{"formula": "monoclinic strontium cobalt tungstate(001) surface", "case": "half a plane of Sr termination above O", "xc": "r²SCAN+U", "shift of the outer Sr atoms toward the vacuum, relative to the slab midplane [Å]": -0.39}
{"formula": "In11 La5 Ni6", "sg": "Cmmm", "xc": "DFT (r2SCAN)", "5d orbital population per La atom (occupied states)": 2.2, "DOS-weighted average of E − EF over occupied La 5d states [eV]": -2.43, "4f orbital population per La atom (occupied states)": 0.2, "DOS-weighted average of E − EF over occupied La 4f states [eV]": -1.55, "3d orbital population per Ni atom (occupied states)": 8.9, "DOS-weighted average of E − EF over occupied Ni 3d states [eV]": -1.83}
{"formula": "hexagonal Laves phase ScRu2", "xc": "DFT (r2SCAN)", "coefficient of thermal expansion (CTE) in the a direction at 300 K [ppm/K]": 14.3, "linear thermal expansion coefficient αb at 300 K [ppm/K]": 14.3, "linear thermal expansion coefficient along the c axis at 300 K [ppm/K]": -4.9}
{"formula": "In1 O10 U3", "sg": "P-1", "xc": "r²SCAN+U", "electron DOS effective mass [m_0]": 34, "electron effective density of states (Nc) at 300 K [per cm³]": 5.1e+21, "energy separation to the next conduction band of the same spin [eV]": 0.00, "mdh* [m_0]": 26, "300 K effective density of valence-band states NV [per cm³]": 3.3e+21, "ΔE to next VB (same spin) [eV]": 1.18}
{"formula": "CaMnSiO4", "sg": "Pnma", "xc": "r²SCAN+U", "net magnetization [μ_B/atom]": 0.00}
{"formula": "dilead oxide sulfate", "sg": "C2/m", "case": "hole transport", "xc": "r²SCAN with spin–orbit coupling", "(S²σ/τ)_max at T = 300 K [×10¹⁰ W/(m K² s)]": 16, "(S²σ/τ)_max at T = 600 K [×10¹⁰ W/(m K² s)]": 26, "(S²σ/τ)_max at T = 900 K [×10¹⁰ W/(m K² s)]": 31}
{"formula": "Br2 Co1 O3 Sb2", "case": "two-dimensional structure", "xc": "DFT (r2SCAN)", "remark": "not the ground state", "ionization potential [eV]": 5.79}
{"formula": "Al4 La3 Zn4", "sg": "Immm", "xc": "DFT (r2SCAN)", "worst-axis resistivity scaling figure of merit ρ0 × λ [×10⁻¹⁶ Ω m²]": 39.6, "spin polarisation of the current [%]": 9}
{"formula": "lanthanum diselenide", "sg": "P21/c", "xc": "HSE06 with spin–orbit coupling", "undoped electrical conductivity over relaxation time at 600 K [×10¹⁸ per Ω m s]": 0.015, "undoped electrical conductivity over relaxation time at 900 K [×10¹⁸ per Ω m s]": 0.21}
{"formula": "AmCmZr2O7", "sg": "Imma", "xc": "DFT (r2SCAN)", "nearest-neighbour Zr–O distance [Å]": 2.09, "nearest-neighbour Am–O distance [Å]": 2.30, "Cm–O nearest-neighbor distance [Å]": 2.32}
{"formula": "Ir(111) on top of ZrO2(110) (polar orthorhombic hafnia type)", "xc": "r²SCAN+rVV10", "remark": "this method failed a lab check: a work of adhesion's change between two substrates", "reversible work per unit area to separate the interface into two free surfaces [J m⁻²]": 1.87, "work of adhesion (capped at twice the metal surface energy) [J m⁻²]": 1.87, "angle of contact [deg]": 111}
{"formula": "Ag3 Ba1 La1", "sg": "Cmcm", "xc": "DFT (r2SCAN)", "Fermi-level density of states [per eV per atom]": 0.62}
{"formula": "As2 Ba3 Hf6 O17 Sr4 V2", "sg": "I4/mmm", "xc": "DFT (r2SCAN)", "enthalpy of formation [eV per atom]": -3.15}
{"formula": "C3 Ge3 Mo2 Nb4", "sg": "C2/c", "xc": "DFT (r2SCAN)", "niobium 4d density of states at the Fermi energy per eV per niobium atom": 0.67, "molybdenum 4d density of states at the Fermi energy per eV per molybdenum atom": 1.09, "germanium 4s density of states at the Fermi energy per eV per germanium atom": 0.029, "germanium 4p density of states at the Fermi energy per eV per germanium atom": 0.24, "carbon 2p density of states at the Fermi energy per eV per carbon atom": 0.10}
{"formula": "Co2 Fe3 Mn1 Ni6", "sg": "Pm", "xc": "DFT-PBEsol", "ρ_calc [g/cm^3]": 8.902, "mean NN distance [Å]": 2.438, "lattice parameter a [Å]": 4.967, "b lattice parameter [Å]": 3.469, "unit cell dimension c [Å]": 7.896, "angle β between the conventional lattice vectors a and c [deg]": 108.3}
{"formula": "ScTi5Zn6", "sg": "C2/m", "xc": "DFT (r2SCAN)", "average Bader volume per Sc atom [Å^3]": 11.4, "average Bader volume per Ti atom [Å^3]": 12.5, "average Bader volume per Zn atom [Å^3]": 19.5}
{"formula": "ordered Ga0.25Al0.75Te", "sg": "R-3m", "xc": "HSE06+D3", "net magnetization [μ_B/atom]": 0.00}
{"formula": "Hf1 Se4 Ta1", "sg": "C2/m", "xc": "r²SCAN+rVV10", "absorptive part of the interband relative permittivity at 3 eV": 4.2, "absorptive part of the interband relative permittivity at 5 eV": 8.3}
{"formula": "TaFePt6", "sg": "P4/mmm", "xc": "DFT (r2SCAN)", "enthalpy of formation [eV per atom]": -0.55}
{"formula": "diamond-cubic elemental silicon", "case": "migration of the hafnium interstitial, q=0, unpaired electrons: 2", "xc": "RPA+ on HSE06's orbitals", "remark": "If the spin changes on the way, to 0 unpaired electrons, the barrier in HSE06 could be as low as 2.17 eV; HSE06's own value at that k-point differs by 0.39 eV from that with the cell's usual sampling, so the defect's levels disperse or its state differs; The program warned of gap_may_close", "migration energy for three-dimensional diffusion [eV]": 2.35}
{"formula": "Ba1 In1 Pt1", "sg": "P213", "xc": "DFT (r2SCAN)", "absorptive part of the interband relative permittivity at 0.5 eV": 35, "absorptive part of the interband relative permittivity at 0.75 eV": 16, "absorptive part of the interband relative permittivity at 1 eV": 17, "absorptive part of the interband relative permittivity at 1.25 eV": 19, "absorptive part of the interband relative permittivity at 1.5 eV": 12, "absorptive part of the interband relative permittivity at 2 eV": 13}
{"formula": "Ba3 Bi1 N1", "sg": "P63/mmc", "case": "hole transport", "xc": "HSE06 with spin–orbit coupling", "(S²σ/τ)_max at T = 300 K [×10¹⁰ W/(m K² s)]": 3.5, "(S²σ/τ)_max at T = 600 K [×10¹⁰ W/(m K² s)]": 9.5, "(S²σ/τ)_max at T = 900 K [×10¹⁰ W/(m K² s)]": 18}
{"formula": "CrGe", "sg": "P213", "xc": "DFT (r2SCAN)", "remark": "metallic, and in good metals electrons carry most of the heat", "K/G": 1.06, "speed of sound (longitudinal) [km s⁻¹]": 4.89, "shear wave velocity [km s⁻¹]": 3.16, "vm [km s⁻¹]": 3.47, "Debye characteristic temperature [K]": 422, "amorphous limit of the lattice thermal conductivity [W/m·K]": 1.0, "measured": "Debye temperature = 480 K (single crystal, calorimetric, T^3 term of the specific heat below 10 K)"}
{"formula": "B2 Ba1 Li4 N4", "sg": "P-1", "xc": "DFT (r2SCAN)", "electron m* at 21° relative to [110] [m_0]": 0.79, "effective electron mass at 23° to the a* axis [m_0]": 1.2, "me* at 12° from c [m_0]": 3.0}